Computed values

- Li4H16As3PC4O12 (P1, no. 1): HSE06+D3 theoretical band gap Eg 6.56 eV
- Sr2CePaAs4 (P2/m, no. 10): HSE06 hybrid DFT theoretical band gap Eg 0.67 eV
- Hf2S2SeTe (Pm): HSE06 hybrid DFT theoretical band gap Eg 0.52 eV
- hexagonal Fe3Sn, uniaxially strained by -1% along [1-100]: HSE06 hybrid DFT theoretical band gap Eg 0.00 eV
- TiNb2C2 (R-3m, no. 166): r2SCAN meta-GGA theoretical band gap Eg 0.00 eV
- ordered CdS0.25Te0.375Se0.375 (P1, no. 1): r2SCAN meta-GGA theoretical band gap Eg 1.17 eV
- chalcopyrite silver gallium ditelluride: HSE06 hybrid DFT theoretical band gap Eg 1.18 eV [observed: band gap 1.32 eV (chalcopyrite, 298 K, direct)]
- orthorhombic lithium gallium sulfide: LAK theoretical band gap Eg 3.91 eV [observed: band gap 4.15 eV (orthorhombic Pna21, single crystal, optical absorption)]
- Ca2AuO2Br (R-3m, no. 166): GW (G₀W₀@PBE) theoretical band gap Eg 4.17 eV
- HgBr2 (mercury(II) bromide) (Cmc2_1, no. 36): TASK theoretical band gap Eg 3.49 eV [observed: band gap 3.5 eV (end member of Hg(BrxI1-x)2)]
- Sr7Ga16CrTe16Se16 (P2, no. 3): HSEsol theoretical band gap Eg 1.88 eV
- K3Mn2I2Cl5 (I4/mmm, no. 139): HSE06 hybrid DFT theoretical band gap Eg 4.85 eV
- double perovskite tricalcium tungstate: HSE06 hybrid DFT theoretical band gap Eg 4.70 eV [observed: band gap 3.6 eV (powder, diffuse reflectance)]
- GdYCu2O2Te2 (P4mm, no. 99): r2SCAN meta-GGA theoretical band gap Eg 1.59 eV
- Sr6Pt2Au (P-31m, no. 162), (11-20)-oriented surface, 7.4 Å thick film: HISS theoretical band gap Eg 0.00 eV
- Hf2FeIr (Fm-3m, no. 225): r2SCAN meta-GGA theoretical band gap Eg 0.00 eV
- WTe2 (P63/mmc): DFT-LDA theoretical band gap Eg 0.00 eV [observed: WTe2 (Pmn21): band gap 0.07 eV (nanostructure, 1 layer, micro-focus laser ARPES at 30-40 K)]
- Sc3In2Al2N7 (R-3m, no. 166), (0001) biaxial strain, ε = -1%: vdW-DF-cx theoretical band gap Eg 0.55 eV
- GdAuIn (P-62m): r2SCAN meta-GGA theoretical band gap Eg 0.00 eV
- CsRb4KBi2 (P-6m2): HSE06 hybrid DFT theoretical band gap Eg 0.13 eV
- LuCd4O(BO3)3 (Cm): rVV10 theoretical band gap Eg 1.82 eV
- W2VSnSe8 (P3m1, no. 156): TM theoretical band gap Eg 0.00 eV
- Li3Co2H9 (P6_3/mmc, no. 194): HSE06 hybrid DFT theoretical band gap Eg 3.39 eV
- Mg0.75Zn0.25WO4 (P2/c, no. 13), chemically disordered alloy: HSE06 hybrid DFT theoretical band gap Eg 4.73 eV